Calculated properties

Crystal, Space group, Case, observed, Functional, Remark, Result
ZrTiTe, Pnma, -, -, vdW-DF-cx, -, density 7.45 g/cm³; energy above competing phases -20 meV/atom; states at Fermi level 0.55 per eV per atom
Mo2Rh5Co, Amm2, "neutral O interstitial, 32-atom cell", -, WC, -, density of states within about 0.4 eV of the Fermi level 0.849 states/eV per atom; spin polarisation near the Fermi level 0.49 %; net spin moment of the cell 3.016 μB; largest spin moment on one atom 0.797 μB
Zr₅N₂, C2/c, -, -, DFT-r2SCAN, -, density 6.62 g/cm³; energy above competing phases 17 meV/atom; cohesive energy 6.60 eV/atom; states at Fermi level 0.58 per eV per atom
AgAlO₂, Pna2₁, "Si_{Al}, chemical potential limit: equilibrium with host decomposition phases", -, r²SCAN with HSE06 band edges, further charges may be stable, formation energy with Fermi level at valence band top (charge +1) -1.21 eV
La₃In₂Ga₃O₁₂, Ia3̄d, T = 300 K, -, DFT-r2SCAN, -, median free path (heat carriers) 120 nm; median speed (heat carriers) 3.0 km/s; median lifetime (heat carriers) 29 ps
Ni₂Ga₂Al, -, "(112̄0) slab, ≈8-Å-thick layer, indices in the ordered crystal's lattice basis", -, DFT-r2SCAN, -, work function 4.8 eV
Sn₃SSe₅, R3, shear strain of +1.2% between the [11̄00] and [112̄0] directions, "unstrained Sn3SSe5 (alloy, P-3m1): optical gap = 1.41 eV (300 K, piezoreflectance)", evGW0@r²SCAN, -, calculated smallest direct gap 1.672 eV
IrCo₂Al, P4/mmm, -, -, r²SCAN+rVV10, -, formation energy -0.1 eV per atom
MgCoBO₄, Pnma, "F_{O}, Wyckoff position 8d at (0.15, 0.54, 0.28), chemical potential limit that minimizes the defect formation energy", -, r²SCAN with HSE06 band edges, -, formation energy with Fermi level at valence band top (charge +1) -1.26 eV; formation energy with Fermi level at valence band top (charge 0) 1.64 eV
Sr₂La₄Mg₂RuO₁₂, P4/nmm, -, -, DFT-r2SCAN, -, site moments (Ru) 1.09 μB
Y₂Sc, R3m, -, -, DFT-r2SCAN, -, interband ε2 (0.5 eV) 46; interband ε2 (0.75 eV) 34; interband ε2 (1 eV) 29; interband ε2 (1.25 eV) 27; interband ε2 (1.5 eV) 24; interband ε2 (2 eV) 19
NaCrSeS, R3m, -, -, DFT-r2SCAN, -, "rms displacement at 298 K (Na, c) 0.117 Å; rms displacement at 298 K (Na, perpendicular to c) 0.126 Å; rms displacement at 298 K (Cr, c) 0.085 Å; rms displacement at 298 K (Cr, perpendicular to c) 0.073 Å; rms displacement at 298 K (Se, c) 0.086 Å; rms displacement at 298 K (Se, perpendicular to c) 0.081 Å"